DFT results

At the DFT-r2SCAN level, ZrTi2Mn (Immm, orthorhombic) shows a free-carrier plasma frequency of 3.80 eV, an rms Fermi velocity ⟨v_F²⟩^(1/2) of 3.91 ×10⁵ m/s, a figure of merit ρ_0λ of 13.9 ×10⁻¹⁶ Ω m², a lowest Drude plasma frequency of 3.64 eV, a max. plasma freq. of 3.89 eV and a ρλ product along the best axis of 13.1 ×10⁻¹⁶ Ω m².
At the r²SCAN+rVV10 level, KPbPuCl6 (P42nm, tetragonal) shows an electron band mass of 15.00 m0.
At the DFT-r2SCAN level, CaNi4In (F-43m, cubic) shows an occupation n_3d per Ni atom of 8.9, a mean energy of the filled nickel 3d states measured from the Fermi level of -1.65 eV, an occupation n_5s per In atom of 1.4, a mean energy of the filled indium 5s states measured from the Fermi level of -6.17 eV, an occupation n_5p per In atom of 2.5 and a mean energy of the filled indium 5p states measured from the Fermi level of -3.32 eV.
At the DFT-r2SCAN level, the inverse spinel MgGa2O4(100) surface (P4122, tetragonal) (terminated by a half-occupied layer of Ga2O4 over MgGa3O4) shows a surface relaxation Δz of the outer O atoms (relative to the slab center, outward positive) of -0.01 Å and a surface relaxation Δz of the outer Ga atoms (relative to the slab center, outward positive) of -0.21 Å.
At the DFT-r2SCAN level, SrPtTeO6 (P312, trigonal) shows an electron Fröhlich coupling constant of 4.09, a stabilisation energy of the electron polaron of 206 meV, a polaron mass for electrons of 7.4 m0, a hole Fröhlich coupling constant of 4.58, a binding energy of the hole polaron of 239 meV and a polaron effective mass m_p* (holes) of 13 m0.
At the DFT-r2SCAN level, the Sr2CaO3(10-11) surface (P-3m1, trigonal) (terminated by a half-occupied layer of Sr over O and Ca, from the bulk band edges) shows a conduction band minimum below the vacuum level of -0.37 eV.
According to r²SCAN+rVV10, ordered Na0.5Li0.5PbBr3 (R3, rhombohedral) has a sodium phonon band centre of 159 1/cm, a lithium phonon band centre of 205 1/cm, a lead phonon band centre of 60 1/cm and a bromine phonon band centre of 86 1/cm.
According to r²SCAN+U, Na2UO3 (C2/m) has a saturation magnetic polarisation J_s of 0.27 T.
According to DFT-r2SCAN, CeNiZn2 (Cmcm, orthorhombic) has a modulus of the zinc nuclear quadrupole coupling e²Qq/h of 5.56 MHz and a highest-frequency Zn NQR line of 1.58 MHz.
At the WC level, Au2Si (Cmcm, orthorhombic) shows a density of states N(E) averaged over approximately E_F ± 0.2 eV of 0.198 states/eV per atom.
According to DFT-r2SCAN, YGaO3 (C2/c, monoclinic) has a modulus of elasticity in shear of 48.5 GPa, a modulus of elasticity in tension of 129 GPa, a Poisson's ratio ν of 0.33, a ρ of 5.15 g/cm^3, an incompressibility K of 116 GPa and an A^U of 1.3.
According to DFT-r2SCAN, SrNiGe2 (Cmcm) has an energy below which phonons contribute half of the electrical resistivity at 77 K of 12 meV.
At the DFT-r2SCAN level, indium-site tin (9-fold site) in CoAuIn3 (P3m1, trigonal) (substituted fraction x = 1/18) shows a density of states N(E) averaged over approximately E_F ± 0.4 eV of 0.354 states/eV per atom.
According to r²SCAN + spin-orbit coupling, W2CrFe3 (R-3m) has an orbital contribution to the Fe magnetic moment with spins oriented along the c axis of 0.101 μB and a Fe orbital moment for magnetization along the a axis of 0.105 μB.
According to r²SCAN+rVV10, BaAlAs2 (Immm, orthorhombic) has an intensity reflection coefficient at 450 nm of 27 %, an intensity reflection coefficient at 550 nm of 26 %, an intensity reflection coefficient at 633 nm of 32 % and an intensity reflection coefficient at 650 nm of 34 %.
At the r²SCAN+rVV10 level, C5H5NO2 (P212121) shows a m_e* along a of 1.9 m0, an electron effective mass along the c axis of 25 m0 and an electron effective mass m_e* along the b direction of 26 m0.
According to r²SCAN+rVV10, Sr2GeSbTe5 (Cmc21, orthorhombic) has an occupation n_4s per Ge atom of 1.6, a mean energy of the filled germanium 4s states measured from the Fermi level of -8.86 eV, an occupation n_4p per Ge atom of 2.4, an occupation n_5s per Sb atom of 1.9, a mean energy of the filled antimony 5s states measured from the Fermi level of -9.35 eV and an occupation n_5p per Sb atom of 2.7.
According to DFT-r2SCAN, Y2Pd4InGe3 (P-4m2) has an intensity reflection coefficient at 450 nm of 42 %, an intensity reflection coefficient at 550 nm of 47 %, an intensity reflection coefficient at 633 nm of 61 % and an intensity reflection coefficient at 650 nm of 62 %.
According to rVV10, a neutral Br interstitial in FeOBr (P2/c) (24-atom cell) (remark: doubtful) has a max. atomic spin moment m_s of 3.439 μB.
According to DFT-HSE06, a disordered solid solution of NbV0.75P0.25O5 (Pnma, orthorhombic) has a theoretical bandgap of 3.54 eV.
According to r²SCAN with HSE06 band edges, Mn on Ga's site in CuPt-ordered GaAlAs2 (R3m) (in the growth that favours it most) (remark: further charges may be stable) has a formation energy in the -1 charge state with the Fermi level at the valence band maximum of 1.40 eV and a formation energy in the -2 charge state with the Fermi level at the valence band maximum of 4.08 eV.
According to r²SCAN shifted to the HSE06 gap, Rb4Mo5O15(SeO3)2·2H2O (C2, monoclinic) has a static refractive index n(0) of 1.89, an optical dielectric constant of 3.57, an index of refraction n for 589 nm light of 1.94, an optical anisotropy Δn in the long-wavelength limit of 0.064, a birefringence (λ = 589 nm) of 0.067 and an Abbe value of 24.
At the rev-vdW-DF2 level, ordered SnTe0.125S0.875 (Cm, monoclinic) shows an E_f of -0.54 eV atom⁻¹.
According to Boltzmann equation in PET-MAD, on a structure that the potential relaxed and DFT didn't, ordered Hf0.5Zr0.5O2 (I-4m2, tetragonal) (temperature: 300) has a direction-averaged lattice thermal conductivity at 300 K from the phonon BTE with a machine-learning interatomic potential of 11.11 W/(m·K), a κ_ph at 300 K along the most thermally conductive direction, from the BTE using a machine learning potential (MLP) of 14.41 W/(m·K), a κ_L along the lowest-κ direction at 300 K (MLIP, BTE) of 4.53 W/(m·K), a κ_L,max/κ_L,min at 300 K (MLIP, BTE) of 3.18, a MLIP-BTE average κ_lat at 300 K with no isotope scattering of 11.16 W/(m·K) and an average phonon linewidth as a percentage of frequency at 300 K from a BTE calculation with a machine learning potential (MLP) of 2.17 %.
According to DFT-r2SCAN, Nb3B2S (P63/mmc, hexagonal) has an occupation n_4d per Nb atom of 4.1, a mean energy of the filled niobium 4d states measured from the Fermi level of -3.68 eV, an occupation n_2p per B atom of 2.4, a mean energy of the filled boron 2p states measured from the Fermi level of -3.39 eV, an occupation n_3p per S atom of 4.4 and a mean energy of the filled sulfur 3p states measured from the Fermi level of -5.81 eV.
At the HSE06 + spin-orbit coupling level, electron transport in MgHfN2 (I41/amd, tetragonal) shows a Seebeck coefficient at 300 K and a carrier concentration of 1e+18 cm⁻³ of -363 uV/K, a Seebeck coefficient at 300 K and a carrier concentration of 1e+19 cm⁻³ of -176 uV/K and a Seebeck coefficient at 300 K and a carrier concentration of 1e+20 cm⁻³ of -50 uV/K.
At the r²SCAN with HSE06 band edges level, titanium-site niobium in LiTiF5 (C2/c, monoclinic) (remark: further charges may be stable) shows a ZPL (h⁺ capture at q = 0) of 5.12 eV, a relaxation energy E_rel (hole capture, initial charge 0) of 1.37 eV, a ⟨ħω⟩ (h⁺ capture, initial q = 0) of 74 meV, a Huang–Rhys factor S (lower bound, hole capture, q = 0) of 18.6 and a luminescence band maximum for radiative capture of a hole by the defect with charge 0 of 3.75 eV.
According to rVV10, 1T-PdS2 (P-3m1, trigonal) has a theoretical bandgap of 0.00 eV. When PdS2 (Pbca) is measured, the band gap is 0.7 eV.
According to DFT-HSE06, ZnGeP2(110) with a Ga2AsP(112) [zincblende (110)] overlayer, fit 3 (remark: not checked against measurements) has a valence band offset E_v(Ga2AsP) − E_v(ZnGeP2) of 0.23 eV and a conduction band offset E_c(Ga2AsP) − E_c(ZnGeP2) of 0.13 eV.
At the DFT-r2SCAN level, the 119Sn Mössbauer spectrum of Sc3PtAl3Sn2 (P-62m) shows a Sn isomer shift relative to CaSnO3 or SnO2 of 1.69 mm/s, a Sn Mössbauer ΔE_Q of 0.94 mm/s, a principal EFG component V_zz at the Sn site of -11.3 ×10²¹ V/m² and an electric field gradient asymmetry η at the tin nucleus of 0.00.
According to r²SCAN+rVV10, Fm-3m Pt(100) on Fm-3m Ba2MgWO6(100) has a shortest distance across the interface of 2.13 Å and an interface dipole of 1.41 eV.
According to r²SCAN+U+rVV10, Rb2Cu3PaCl12 (C2/m, monoclinic) has a principal EFG component V_zz at the Rb site of 1.52 ×10²¹ V/m², an electric field gradient asymmetry η at the rubidium nucleus of 0.07, a modulus of the rubidium nuclear quadrupole coupling e²Qq/h of 4.89 MHz and a highest-frequency Rb NQR line of 2.45 MHz.